DFT results

- Li6Sn2O7 (space group P-1): r2SCAN meta-GGA energy above hull 11 meV/atom, cohesive energy 4.43 eV/atom, density 4.23 g/cm³, formation energy with spin-orbit coupling -2.037 eV/atom
- bixbyite-type Tl2O3: SCAN lattice constant a 10.601 Å [measured: a = 10.59 Å (D5_3 (bixbyite type), diffraction)]
- InCuO (space group P21/m, No. 11): TASK calculated band gap 0.00 eV
- HfMn2 (space group P63/mmc): r2SCAN meta-GGA volume 15.8 Å³ per atom [measured: volume = 14.79 Å³/atom (diffraction)]
- MgIrCuSn (space group F-43m, No. 216): r2SCAN meta-GGA absorption of a small sphere in water (400 to 700 nm) 18 μm²/μm³, absorption of a small sphere in water (700 to 1350 nm) 8.4 μm²/μm³
- InGaP2 covered by a-Hf2La2O7: r²SCAN with hybrid band edges (remark: a learned potential made the glass; this method failed its lab check) electron barrier 1.782 eV, hole barrier 2.241 eV
- Heusler Ru2TiSn (space group Fm-3m), holes: r²SCAN+SOC (remark: The undoped crystal's own electrons and holes change the coefficient by 10 μV/K or more up to 10¹⁹ per cm³ at 300 K, up to 10¹⁹ at 600 K and up to 10²⁰ at 900 K, and the second set's often at heavier doping and lower temperature too. Those values hang on the gap, and on giving electrons and holes the same relaxation time. HSE06 gives these bands a gap of 0.66 eV) highest power factor over relaxation time (with a coefficient of at least 100 microvolt per K, 900 K) 23 ×10¹⁰ W/(m K² s)
- Zn3Ga2Cr12S24 (space group I-4m2, No. 119): r2SCAN meta-GGA rms displacement along one axis at 0 K (Zn) 0.045 Å, rms displacement along one axis at 0 K (Ga) 0.041 Å, rms displacement along one axis at 0 K (Cr) 0.041 Å, rms displacement along one axis at 0 K (S) 0.047 Å
- C26H38Ge2N4 (space group P-1, No. 2): r²SCAN+rVV10 nearest neighbours (H–C) 1.08 Å, nearest neighbours (N–C) 1.37 Å, nearest neighbours (C–C) 1.39 Å, nearest neighbours (N–Ge) 1.87 Å
- Hf2Ti2SnS10 (space group C2/m): r²SCAN+D3(BJ) volume 21.2 Å³ per atom
- Na2CaMnCl6 (space group R3): r²SCAN+U+rVV10 energy above hull 20 meV/atom, density 2.44 g/cm³
- Ba3CeCrS6 (space group R-3c, No. 167): r²SCAN+rVV10 electron density of states mass 3.4 m_e, effective density of conduction states at 300 K 1.6e+20 per cm³, distance to the next conduction band of its spin 0.00 eV, distance to the conduction bottom of the other spin 0.06 eV, hole density of states mass 15 m_e, effective density of valence states at 300 K 1.5e+21 per cm³
- Rb3SmDy2Se6 (space group C2/m, No. 12): r²SCAN+rVV10 shifted to the HSE06 gap refractive index at long wavelengths 2.27, electronic permittivity 5.15, refractive index at 589 nm 2.42, birefringence at long wavelengths 0.111, birefringence at 589 nm 0.154, Abbe number 11
- ScZr2Al6 (space group P6/mmm, No. 191): r2SCAN meta-GGA mean Bader basin volume (Sc) 12.1 Å³, mean Bader basin volume (Zr) 16.5 Å³, mean Bader basin volume (Al) 19.5 Å³
- Ca2InRhO6(10-1) surface (space group P21/c, No. 14), terminated by O over O, O and Ca2InRh, from the bulk band edges: HSE06 hybrid DFT surface ionization energy 6.49 eV
- CsBaSb (space group P4/nmm, No. 129): r2SCAN meta-GGA volume 54.6 Å³ per atom
- CsCrH2F6 (space group C2/c): r²SCAN+U+rVV10 shifted to the HSE06 gap refractive index at long wavelengths 1.47, electronic permittivity 2.17, refractive index at 589 nm 1.48, birefringence at long wavelengths 0.051, birefringence at 589 nm 0.053, Abbe number 76
- Sc2Zn2O(211) surface (space group Fd-3m, No. 227): r²SCAN+rVV10 (remark: perhaps lowered by a distortion) surface energy 0.82 J/m²
- Heusler Co2HfGa: r2SCAN meta-GGA shear modulus 95.3 GPa, Young's modulus 239 GPa, Poisson ratio 0.26, density 11.1 g/cm³, hydrostatic bulk modulus 164 GPa, universal anisotropy index 0.16
- Pd3Au2Ge (space group Cmmm, No. 65): r2SCAN meta-GGA formation energy -0.23 eV per atom
- BPS4 (space group I222, No. 23), conduction-band electrons: HSE06+SOC Seebeck coefficient at 600 K (doping 1e+18 per cm³) -642 μV/K, Seebeck coefficient at 600 K (doping 1e+19 per cm³) -444 μV/K, Seebeck coefficient at 600 K (doping 1e+20 per cm³) -250 μV/K, Seebeck coefficient at 600 K (doping 1e+21 per cm³) -89 μV/K
- Eu3SnI8 (space group R-3m, No. 166): r²SCAN+rVV10 electrons per atom (filled shells, I 5p) 5.3, band centre from the valence band top (filled shells, I 5p) -3.80 eV
- InHf2Te4 (space group P2/m, No. 10): r²SCAN+rVV10 states at the Fermi level per eV per atom of its element (In 5s) 0.046, states at the Fermi level per eV per atom of its element (In 5p) 0.083, states at the Fermi level per eV per atom of its element (Hf 5d) 0.95, states at the Fermi level per eV per atom of its element (Te 5s) 0.007, states at the Fermi level per eV per atom of its element (Te 5p) 0.096
- PrGaTe2 (space group P21/m, No. 11): Boltzmann equation in r²SCAN mean width of the phonons, as a share of their frequency, at 300 K by the Boltzmann equation in r2SCAN 9.53 %